Simulation summary

GW (G0W0 from LDA) gives 3C-SiC (F-43m) (-1% uniaxial strain along [001]) a calculated band gap of 2.13 eV. When unstrained SiC (3C, F-43m) is measured, the band gap is 2.2 eV (bulk).
r2SCAN meta-GGA predicts that the Li-Ti-Ni-Al compound Li7Ti10Ni11Al11 (Pmm2) has a calculated band gap of 0.00 eV.
r²SCAN+rVV10 predicts that NbVOBr5 (P1) has a calculated band gap of 0.16 eV.
G0W0 with spin-orbit coupling predicts that strontium mercury oxide (SrHgO2) (R-3m) has a calculated band gap of 4.58 eV.
DFT (PBEsol) gives Al3InN4 (P63mc) (+3% biaxial strain in the (0001) plane, other dimensions held) a calculated band gap of 2.23 eV.
rSCAN predicts that ordered In0.25Ga0.25Al0.5N (P-42m) has a calculated band gap of 2.45 eV.
HSE06@PBE gives calcium carbide (CaC2) (I4/mmm) (+2.4% biaxial strain in the (100) plane, other dimensions held) a calculated band gap of 2.55 eV.
HSE06 hybrid DFT predicts that PbCN2 (C2/m) has a calculated band gap of 2.24 eV.
HSE06 hybrid DFT gives barium bismuth indium telluride (Ba2BiInTe5) (Cmc2_1) a calculated band gap of 1.38 eV.
HSEsol predicts that BaCaHg2O4 (R-3m) has a calculated band gap of 3.98 eV.
DD-RSH-CAM with spin-orbit coupling predicts that MgHgSe2 (P-4m2) has a calculated band gap of 1.86 eV.
HSE06 hybrid DFT predicts that BaSrHfSnO6 (Pmmm) has a calculated band gap of 4.85 eV.
HSE06 hybrid DFT gives Zn2NF (I4_1/amd) a calculated band gap of 1.66 eV. In experiments on Zn2NF (phase not stated), the band gap is 2.8 eV.
HSEsol gives lithium barium magnesium antimonide (Li3BaMg2Sb3) (P-4m2) a calculated band gap of 0.69 eV.
DFT (PBEsol) predicts that CaTiSiO5 (C2/c) (+4.5% biaxial strain in the (100) plane, other dimensions held) has a calculated band gap of 2.72 eV.
DD-r²SCANH with spin-orbit coupling predicts that HgH2PO4 (P-1) has a calculated band gap of 6.15 eV.
LDA (VWN) gives hexagonal close-packed Tl (at 0.5 GPa) a calculated band gap of 0.00 eV. In experiments on Tl (P63/mmc) at ambient pressure, the band gap is 0 eV (a metal, no gap).
r2SCAN meta-GGA gives Mo3Al2C (P4132) a calculated band gap of 0.00 eV. In the lab, it shows a band gap of 0 eV (β-Mn type, a metal, no gap).
HSE06 hybrid DFT gives NiAs-type VP a calculated band gap of 0.00 eV.
HSE06 hybrid DFT predicts that PbB2O3F2 (P2_1) has a calculated band gap of 6.06 eV.
DD-r²SCANH with spin-orbit coupling gives LiLa2SbO6 (P21/c) a calculated band gap of 7.13 eV.
HSE06 hybrid DFT gives K2Ni2Te2F (I4/mmm) a calculated band gap of 0.00 eV.
r2SCAN meta-GGA predicts that Si17N21 (C2/m) has a calculated band gap of 2.59 eV.
r2SCAN meta-GGA predicts that rubidium gallium oxide (RbGaO2) (P-62c) has a calculated band gap of 3.06 eV.
HSE06 hybrid DFT gives SrZnAsF (P4/nmm) a calculated band gap of 1.51 eV.
DFT (PBEsol) gives HfTiN2 (P4/mmm) a calculated band gap of 0.00 eV.
r2SCAN meta-GGA predicts that the Ru-Pd-Ga compound RuPdGa2 (Fm-3m) has a calculated band gap of 0.00 eV.
HSE06 hybrid DFT predicts that K2Te (Fm-3m) (-2% biaxial strain in the (001) plane) has a calculated band gap of 2.93 eV.
HSE06 with spin-orbit coupling predicts that rubidium bismuth hydride (Rb2BiH) (Cmcm) has a calculated band gap of 0.91 eV.
r2SCAN meta-GGA predicts that Rb2KScF6 (P21/c) has a calculated band gap of 7.61 eV.
PBE0@PBE predicts that carobbiite (KF) (+3% biaxial strain in the (001) plane) has a calculated band gap of 8.87 eV. In experiments on unstrained KF (Fm-3m), the band gap is 10.8 eV.
r²SCAN+U gives chromium vanadium oxide (Cr2VO5) (C2/c) a calculated band gap of 0.55 eV.